Simulation summary

Formula, Space group, System, Theory, Remark, Result, lab value
LiEuBrCl2, Pnma, -, DFT (r2SCAN), -, theoretical density 4.28 g/cm³; formation energy with respect to competing phases 32 meV per atom; cohesive energy per atom 3.87 eV atom⁻¹, -
"MoS2 with 30% WS2, doped with 10^20.7 cm⁻³ Nb, grown at 800 °C with anion share 1 and 10^−4 bar of hydrogen, annealed at 675 °C", -, -, r2SCAN, "hydrogen from H2 or its compound with the anion, whichever gives it the lower chemical potential; in holes, at the solubility limit", log₁₀ of the upper limit on doping in cm⁻³ 20.47, -
TiSrBaO₄, "C2/m, monoclinic", -, DFT (r2SCAN), -, theoretical density 4.83 g/cm³; formation energy with respect to competing phases 43 meV per atom; cohesive energy per atom 6.11 eV atom⁻¹, -
zinc blende boron phosphide, "F4̄3m, cubic", "ε_[111] = -2.4%, uniaxial", TASK, -, calculated band gap 1.21 eV, unstrained BP (F-43m): band gap 2.0 eV (300 K)
TaPbS₂, "P6₃/mmc, hexagonal", -, DFT (r2SCAN), -, intrinsic (phonon-limited) resistivity along the easy transport direction at 300 K 16.06 uOhm cm, -
SrPF₇, "P2₁/m, monoclinic", -, DFT (r2SCAN), -, theoretical density 3.42 g/cm³; cohesive energy per atom 4.58 eV atom⁻¹, -
Co₅H, "P3̄m1, trigonal", -, DFT (r2SCAN), -, theoretical density 8.81 g/cm³; cohesive energy per atom 4.28 eV atom⁻¹; DOS at EF 0.84 per eV per atom, -
UPd2Al3, P6/mmm, -, DFT-PBE, -, formation energy per atom -0.58 eV atom⁻¹, -
In₂ThLa₅, "P4/mmm, tetragonal", -, r2SCAN+rVV10, -, formation energy per atom -0.35 eV atom⁻¹, -
SiPN₃, "Cc, monoclinic", -, DFT (r2SCAN), -, ion-clamped dielectric constant (r²SCAN) 3.92, -
BeMo2O7, C2, -, DFT (r2SCAN), -, theoretical density 4.56 g/cm³; cohesive energy per atom 5.66 eV atom⁻¹, -
ordered Ge₀.₇₅Si₀.₂₅, "P4̄m2, tetragonal", "uniaxial strain ∥ [001]: +4.5%, transverse dimensions constant", DFT-PBE, -, energy relative to the unstrained structure 16.32 meV per atom; tension-positive uniaxial stress 4.852 GPa, -
ZnMg₂N₂, "P3m1, trigonal", -, r2SCANh, -, formation energy per atom -0.59 eV atom⁻¹, -
B2 CuPd, "Pm3̄m, cubic", -, PET-OMAD-S (machine-learned potential), -, bulk modulus K 168 GPa, -
In4Se3S, P3m1, P3m1 order with 0% unlike pairs, PET-MAD-S 1.6+D3(BJ) (machine-learned potential), -, formation energy per atom -0.69 eV atom⁻¹, -
IrBaN, "P4/mmm, tetragonal", -, r2SCAN+D3, -, formation energy per atom -0.71 eV atom⁻¹, -
brownmillerite Fe₂Sr₂O₅, "Ima2, orthorhombic", -, r2SCAN+U fit to orders, -, magnon bandwidth from energy mapping 106 meV; Weiss temperature θ from a fit to spin-configuration energies -1003 K; magnon velocity from energy mapping 31.4 km/s; mean-field T_N from exchange constants fitted to magnetic orderings 917 K, -
PtNa₂P₂, "Cmcm, orthorhombic", -, DFT-PBE, -, V/N 20.4 Å^3/atom, -
ScAlGaN3, P3m1, -, DFT (LDA), doubtful: it includes the strain energy of another functional's geometry, formation energy per atom -1.41 eV atom⁻¹, -
TiRa₃S₅, "I4/mcm, tetragonal", -, r2SCAN+rVV10, -, V/N 29.3 Å^3/atom, -
PdPtGe, I-4m2, -, PET-OMat-S (machine-learned potential), without LO-TO splitting, top zone-centre optical mode 214 cm⁻¹, -
NbTaTe₂I₂, "Cm, monoclinic", -, r2SCAN+rVV10, -, V/N 29.0 Å^3/atom, -
InAl₂Ni, "P2/m, monoclinic", -2.4% biaxial strain parallel to (001), DFT-PBE, -, mean in-plane stress σ∥ (positive = tensile) -3.103 GPa, -
thorium monotelluride (ThTe), "P6̄m2, hexagonal", -, DFT-PBEsol, -, intrinsic (phonon-limited) resistivity along the easy transport direction at 300 K 29.79 uOhm cm; resistivity anisotropy ρ_max/ρ_min 3.60; phonon-limited electrical resistivity at 77 K from the Ziman formula 8.58 uOhm cm; temperature coefficient of resistivity (TCR) due to electron-phonon scattering at 300 K 0.34 % per K; electron mean free time in the Drude model at 300 K 19.0 fs; DFT-PBEsol intraband plasma frequency 2.56 eV, -
RbInMo2O8, R-3, -, DFT (r2SCAN), -, formation energy per atom -2.12 eV atom⁻¹, -
SnLiF₃, "R3m, rhombohedral", -, rev-vdW-DF2, -, theoretical density 4.51 g/cm³; formation energy with respect to competing phases 7 meV per atom, -
ordered Ga₀.₅Al₀.₅P, "P4̄m2, tetragonal", -, DFT (r2SCAN), -, hole effective mass (harmonic mean over directions) 0.298 mₑ, -
Ga3AlN3P, Cm, "(010) surface, 8.3 Å film", r2SCAN+rVV10, -, valence band maximum below the vacuum level 5.27 eV, -
Ru2ZnGe, P4/mmm, -, optB88-vdW, -, V/N 14.1 Å^3/atom, -
tantalum pentoxide (Ta₂O₅), "Cmmm, orthorhombic", "(110) surface plane, 11.1 Å thick", DFT-PBEsol, -, surface energy per unit area 0.70 J/m², -
wurtzite aluminum nitride, "P6₃mc, hexagonal", "ε_[112̄0] = +1.5%, uniaxial", DFT-PBEsol, -, average transverse strain -0.392 %, -
cubic rubidium borohydride, "F4̄3m, cubic", -, "r2SCAN, static, by perturbation theory", -, powder-averaged static SHG coefficient 0.04 pm/V; max. static d_eff (all polarizations parallel) 0.05 pm/V, -